Simulation summary

Compound, Symmetry, System, Theory, Remark, Result, lab value
NbCoZn, P-62m, -, r²SCAN, -, magnetisation 0.027 T; spin polarisation at Fermi level 12 %, -
ScCuGa2, Pnma, -, r²SCAN, -, interband ε2 (3 eV) 16; interband ε2 (5 eV) 9.6, -
Cu2MgSiTe3S, Cm, "(110) surface, ending in half a plane of Mg over Te, from the bulk band edges", HSE06, -, surface electron affinity 4.1 eV, -
ordered CuIn0.5Al0.5Se2, I-4, -, r²SCAN+SOC, "The undoped crystal's own electrons and holes change the coefficient by 10 μV/K or more up to 10¹⁸ per cm³ at 600 K and up to 10¹⁹ at 900 K, and the second set's often at heavier doping and lower temperature too. Those values, of which some even have their sign reversed, hang on the gap, and on giving electrons and holes the same relaxation time. r2SCAN usually makes a gap too narrow. HSE06 gives these bands a gap of 1.42 eV", undoped conductivity over relaxation time (600 K) 0.0098 ×10¹⁸ per Ω m s; undoped conductivity over relaxation time (900 K) 0.15 ×10¹⁸ per Ω m s, -
monazite EuPO4, -, -, HSE06, -, lattice constant a 6.352 Å; lattice constant b 6.897 Å; lattice constant c 8.031 Å; cell angle β 126.01 degrees, "b = 6.862 Å (diffraction, on the paper's own axes)"
CuAl3Se5, P1, -, r²SCAN, -, mean Bader basin volume (Cu) 15.5 Å³; mean Bader basin volume (Al) 6.4 Å³; mean Bader basin volume (Se) 35.2 Å³, -
K2NaRhCl6, P-3m1, -, r²SCAN+rVV10, -, hole mass (in the ab plane) 4.5 m_e; hole mass (along c) 7.9 m_e, -
RbAcTa2O7, P4/mmm, -, HSE06, -, calculated band gap 3.9 eV, -
LiAmTi2O6, Pmc2_1, -, r²SCAN, -, energy above hull 15 meV/atom; cohesive energy 6.23 eV/atom; density 6.59 g/cm³; formation energy with spin-orbit coupling -3.216 eV/atom, -
Ag2BeSnTe4, I-42m, CB electrons, r²SCAN+SOC, "The undoped crystal's own electrons and holes change the coefficient by 10 μV/K or more up to 10²⁰ per cm³ at 300 K, up to 10²⁰ at 600 K and up to 10²⁰ at 900 K, and the second set's often at heavier doping and lower temperature too. Those values hang on the overlap, and on giving electrons and holes the same relaxation time. r2SCAN can close a real gap", highest power factor over relaxation time (300 K) 4.3 ×10¹⁰ W/(m K² s); highest power factor over relaxation time (600 K) 16 ×10¹⁰ W/(m K² s); highest power factor over relaxation time (900 K) 30 ×10¹⁰ W/(m K² s), -
ordered YAgSe1.5S0.5, Cm, at 2 GPa, HISS, -, calculated smallest direct gap 3.022 eV, -
Ca3SeTe2, P-3m1, -, PBEsol, -, lowest optical phonon at the zone centre (negative if imaginary) 75.17 cm⁻¹; mean electronic relative permittivity 6.669; long-wavelength refractive index (mean over directions) 2.583; birefringence (extraordinary less ordinary index) -0.015, -
delafossite PdCoO2, R-3m, -0.8% biaxial strain in the (10-10) plane, HSEsol+SOC, -, volume 10 Å³ per atom, -
La3GaO6, Cmc2_1, -, HSE06, -, calculated band gap 5.5 eV, -
NiZn7, Fm-3m, -, r²SCAN, -, interband ε2 (3 eV) 20; interband ε2 (5 eV) 4.3, -
In3CrF6, R-3, -, r²SCAN+U, -, shear modulus 9 GPa; Young's modulus 24 GPa, -